formula	space group	method	remark	result	experiment
hexagonal NaCrTe2	P6_3mc, hexagonal	r²SCAN	the magnetic order is undecided	largest site-resolved magnetic moment 3.22 Bohr magnetons; saturation magnetic polarisation J_s 0.33 T; FM stabilisation energy against the most favourable competing order 0.0 meV per magnetic atom	NaCrTe2 (P-3m1): saturation moment per atom 0.65 μB (single crystal, in a saturating field, 2 K, SQUID magnetometry)
Co2Hf2NbN5	P1	r²SCAN	-	largest site-resolved magnetic moment 1.92 Bohr magnetons; FM stabilisation energy against the most favourable competing order -49 meV per magnetic atom	-
cubic Laves phase PuFe2	-	r²SCAN	-	largest site-resolved magnetic moment 5.18 Bohr magnetons; saturation magnetic polarisation J_s 0.25 T; absolute spin polarisation at the Fermi level 80 %; FM stabilisation energy against the most favourable competing order -376 meV per magnetic atom	ordered moment 1.73 μB (for Fe, polarized neutron diffraction), saturation moment per atom 0.757 μB (cubic Laves phase (MgCu2 type), magnetization)
orthorhombic PbCuGe2O6	Pbca, orthorhombic	r²SCAN+U	the magnetic order is undecided	largest site-resolved magnetic moment 0.73 Bohr magnetons; saturation magnetic polarisation J_s 0.00 T; FM stabilisation energy against the most favourable competing order 0.0 meV per magnetic atom	-
hexagonal Lu2Se	P6_3/mmc, hexagonal	optB86b-vdW	the magnetic order is undecided	largest site-resolved magnetic moment 0.16 Bohr magnetons; saturation magnetic polarisation J_s 0.14 T; absolute spin polarisation at the Fermi level 26 %	-
monoclinic NdTiTe3	C2/m, monoclinic	HSE06+D3	4f moments left out; the magnetic order is undecided	largest site-resolved magnetic moment 0.88 Bohr magnetons; saturation magnetic polarisation J_s 0.00 T; FM stabilisation energy against the most favourable competing order -1 meV per magnetic atom	-
rhombohedral Ni2ScRuO6	R3, rhombohedral	r²SCAN+U	-	largest site-resolved magnetic moment 1.65 Bohr magnetons; saturation magnetic polarisation J_s 0.11 T; FM stabilisation energy against the most favourable competing order -89 meV per magnetic atom	-
cubic Mn5Al8	I-43m, cubic	r²SCAN	-	largest site-resolved magnetic moment 3.21 Bohr magnetons; saturation magnetic polarisation J_s 0.00 T; absolute spin polarisation at the Fermi level 0.00 %; FM stabilisation energy against the most favourable competing order -56 meV per magnetic atom	-
TbHoFe4	F-43m	r²SCAN	4f moments left out	largest site-resolved magnetic moment 2.55 Bohr magnetons; saturation magnetic polarisation J_s 0.91 T; absolute spin polarisation at the Fermi level 73 %; FM stabilisation energy against the most favourable competing order 76 meV per magnetic atom	-
trigonal RaMnFe4O8	P31c, trigonal	r²SCAN+U	-	largest site-resolved magnetic moment 3.98 Bohr magnetons; saturation magnetic polarisation J_s 0.00 T; FM stabilisation energy against the most favourable competing order -297 meV per magnetic atom	-
triclinic V2SiO5	P-1, triclinic	r²SCANh	the magnetic order is undecided	largest site-resolved magnetic moment 1.53 Bohr magnetons; saturation magnetic polarisation J_s 0.00 T; FM stabilisation energy against the most favourable competing order -40 meV per magnetic atom	-
monoclinic La2CuSiN4	C2/m, monoclinic	r²SCAN	-	largest site-resolved magnetic moment 0.23 Bohr magnetons; saturation magnetic polarisation J_s 0.00 T; absolute spin polarisation at the Fermi level 0.00 %; FM stabilisation energy against the most favourable competing order -5 meV per magnetic atom	-